With r2SCAN, we obtain for Mn2Th3N6 in I4/mmm an energy above hull of 0.0 meV/atom, a cohesive energy of 6.30 eV/atom, a states at Fermi level of 0.03 per eV per atom, an unenhanced Sommerfeld coefficient of 0.7 mJ/(mol K²), a density of 10.21 g/cm³ and a formation energy with spin-orbit coupling of -1.480 eV/atom. With r2SCAN, we obtain for Zr3CoNiCuAl3 in P-6 an energy above hull of 0.0 meV/atom, a cohesive energy of 5.15 eV/atom, a states at Fermi level of 0.26 per eV per atom, an unenhanced Sommerfeld coefficient of 5.40 mJ/(mol K²) and a density of 6.18 g/cm³. Calculations on HfCrIr2 in P4/mmm with r2SCAN yield an energy above hull of 3 meV/atom, a cohesive energy of 6.71 eV/atom, a states at Fermi level of 0.44 per eV per atom, an unenhanced Sommerfeld coefficient of 4.16 mJ/(mol K²), a density of 16.37 g/cm³ and a formation energy with spin-orbit coupling of -0.686 eV/atom. With r2SCAN, we obtain for La2RhIn8 in P4/mmm an energy above hull of 1 meV/atom, a cohesive energy of 3.54 eV/atom, a states at Fermi level of 0.39 per eV per atom, an unenhanced Sommerfeld coefficient of 10.0 mJ/(mol K²) and a density of 7.78 g/cm³. With r2SCAN, we obtain for CaFe2Al9 in P6/mmm an energy above hull of 19 meV/atom, a cohesive energy of 3.88 eV/atom, a states at Fermi level of 0.13 per eV per atom, an unenhanced Sommerfeld coefficient of 3.8 mJ/(mol K²) and a density of 3.19 g/cm³. With r2SCAN, we obtain for Ba4In3 in R-3m an energy above hull of 60 meV/atom, a cohesive energy of 2.65 eV/atom, a states at Fermi level of 0.50 per eV per atom, an unenhanced Sommerfeld coefficient of 8.19 mJ/(mol K²) and a density of 4.81 g/cm³. With r2SCAN, we obtain for Sc5PtAu2 in Pbam an energy above hull of 32 meV/atom, a cohesive energy of 4.93 eV/atom, a states at Fermi level of 0.76 per eV per atom, an unenhanced Sommerfeld coefficient of 14.32 mJ/(mol K²), a density of 8.25 g/cm³ and a formation energy with spin-orbit coupling of -0.868 eV/atom. With r2SCAN, we obtain for ScRu2Si in Cmcm an energy above hull of 42 meV/atom, a cohesive energy of 6.03 eV/atom, a states at Fermi level of 0.46 per eV per atom, an unenhanced Sommerfeld coefficient of 4.36 mJ/(mol K²) and a density of 7.72 g/cm³. With r²SCAN+rVV10, we obtain for TiV3Se8 in R-3m an energy above hull of 16 meV/atom, a cohesive energy of 4.40 eV/atom, a states at Fermi level of 0.22 per eV per atom, an unenhanced Sommerfeld coefficient of 6.1 mJ/(mol K²) and a density of 5.40 g/cm³. Calculations on Mo4N3 in Imm2 with r2SCAN yield an energy above hull of 4 meV/atom, a cohesive energy of 5.73 eV/atom, a states at Fermi level of 0.41 per eV per atom, an unenhanced Sommerfeld coefficient of 6.72 mJ/(mol K²) and a density of 9.31 g/cm³. Calculations on Y2Cu6Ga in P-3m1 with r2SCAN yield an energy above hull of 70 meV/atom, a cohesive energy of 4.08 eV/atom, a states at Fermi level of 0.42 per eV per atom, an unenhanced Sommerfeld coefficient of 8.91 mJ/(mol K²) and a density of 7.35 g/cm³. With r2SCAN, we obtain for YZnGa3 in C2 an energy above hull of 36 meV/atom, a cohesive energy of 3.29 eV/atom, a states at Fermi level of 0.22 per eV per atom, an unenhanced Sommerfeld coefficient of 2.55 mJ/(mol K²) and a density of 6.55 g/cm³. With r2SCAN, we obtain for Ni3Ir in I4/mmm an energy above hull of 24 meV/atom, a cohesive energy of 5.26 eV/atom, a states at Fermi level of 1.12 per eV per atom, an unenhanced Sommerfeld coefficient of 10.56 mJ/(mol K²), a density of 13.19 g/cm³ and a formation energy with spin-orbit coupling of 0.005 eV/atom. Calculations on Sc4Pd5Cu in P4/mmm with r2SCAN yield an energy above hull of 37 meV/atom, a cohesive energy of 4.85 eV/atom, a states at Fermi level of 0.56 per eV per atom, an unenhanced Sommerfeld coefficient of 13.2 mJ/(mol K²) and a density of 7.64 g/cm³. With r2SCAN, we obtain for Mg4Ag3Au in R-3m an energy above hull of 1 meV/atom, a cohesive energy of 2.68 eV/atom, a states at Fermi level of 0.28 per eV per atom, an unenhanced Sommerfeld coefficient of 5.28 mJ/(mol K²), a density of 7.19 g/cm³ and a formation energy with spin-orbit coupling of -0.326 eV/atom. Calculations on La4Rh2Zn5 in P2/m with r2SCAN yield an energy above hull of 108 meV/atom, a cohesive energy of 3.54 eV/atom, a states at Fermi level of 0.72 per eV per atom, an unenhanced Sommerfeld coefficient of 18.7 mJ/(mol K²) and a density of 6.98 g/cm³. Calculations on Ti6GeN in R-3m with r2SCAN yield an energy above hull of 84 meV/atom, a cohesive energy of 5.31 eV/atom, a states at Fermi level of 0.44 per eV per atom, an unenhanced Sommerfeld coefficient of 8.32 mJ/(mol K²) and a density of 5.10 g/cm³. With r2SCAN, we obtain for La3Cu2Zn2Si4 in Immm an energy above hull of 11 meV/atom, a cohesive energy of 4.41 eV/atom, a states at Fermi level of 0.39 per eV per atom, an unenhanced Sommerfeld coefficient of 10.1 mJ/(mol K²) and a density of 5.96 g/cm³. With r2SCAN, we obtain for FeNi8Pd3 in Pm an energy above hull of 100 meV/atom, a cohesive energy of 4.48 eV/atom, a states at Fermi level of 0.92 per eV per atom, an unenhanced Sommerfeld coefficient of 25.9 mJ/(mol K²) and a density of 9.82 g/cm³. Calculations on Mn2PdTe6 in P-31m with r²SCAN+rVV10 yield an energy above hull of 25 meV/atom, a cohesive energy of 3.30 eV/atom, a states at Fermi level of 0.39 per eV per atom, an unenhanced Sommerfeld coefficient of 8.28 mJ/(mol K²), a density of 7.04 g/cm³ and a formation energy with spin-orbit coupling of -0.365 eV/atom. With r²SCAN+rVV10, we obtain for La4AsPSe2 in P2/m an energy above hull of 0.0 meV/atom, a cohesive energy of 5.73 eV/atom, a states at Fermi level of 0.40 per eV per atom, an unenhanced Sommerfeld coefficient of 7.52 mJ/(mol K²) and a density of 6.00 g/cm³. Calculations on Ca2PtAuAl4 in Amm2 with r2SCAN yield an energy above hull of 26 meV/atom, a cohesive energy of 4.23 eV/atom, a states at Fermi level of 0.38 per eV per atom, an unenhanced Sommerfeld coefficient of 7.04 mJ/(mol K²), a density of 5.99 g/cm³ and a formation energy with spin-orbit coupling of -0.788 eV/atom. Calculations on ScMg2Zn3 in P4/mmm with r2SCAN yield an energy above hull of 64 meV/atom, a cohesive energy of 2.17 eV/atom, a states at Fermi level of 0.41 per eV per atom, an unenhanced Sommerfeld coefficient of 5.82 mJ/(mol K²) and a density of 4.55 g/cm³. Calculations on YbCu2Si2 in I4/mmm with r2SCAN yield an energy above hull of 0.0 meV/atom, a cohesive energy of 4.37 eV/atom, a states at Fermi level of 0.52 per eV per atom, an unenhanced Sommerfeld coefficient of 6.15 mJ/(mol K²), a density of 7.63 g/cm³ and a formation energy with spin-orbit coupling of -0.555 eV/atom. Measurements on YbCu2Si2 (I4/mmm) find a Sommerfeld coefficient of 150 mJ/(mol K²) (from the heat capacity, on a single crystal).